compound  symmetry  system  theory  result  lab value
gallium antimonide-I  -  -1% (110) biaxial strain  PBE+SOC  calculated band gap 0.00 eV  unstrained GaSb (F-43m): band gap = 0.67 eV
TmPd₂Sb  Fm-3m  -  DFT (PBE)  theoretical density 10.79 g/cm^3; E_hull (compound itself excluded from the hull) 43 meV per atom; density of states at the Fermi energy 0.30 per eV per atom  -
γ-palladium chloride  -  -  QSGW with the vertex  vertex-corrected QSGW band gap 2.56 eV; vertex-corrected QSGW direct band gap 2.93 eV  -
Ru2Al3  I4/mmm  -  DFT (PBEsol)  ρλ along the c-axis 30.20 10⁻¹⁶ Ω m²  -
AuCu3-type YIn₃  Pm-3m  at a pressure of 8 GPa  DFT-LDA  electronic density of states near the Fermi level (within about 0.2 eV) 0.424 states/eV per atom  -
KAg₂Cl₃  Immm  -  r2SCAN+rVV10  theoretical density 4.10 g/cm^3; E_hull (compound itself excluded from the hull) 29 meV per atom; cohesive energy 3.05 eV atom⁻¹  -
Fe₃Ge  Pm-3m  transition: Curie  PBE force theorem  Weiss constant θ from force-theorem J_ij 1320 K; energy width of the spin-wave dispersion within the force-theorem approach 541 meV  -
cubic BAs  F-43m  +3% biaxial strain in the (001) plane, other dimensions held  revPBE  CBM effective mass 0.31 mₑ  -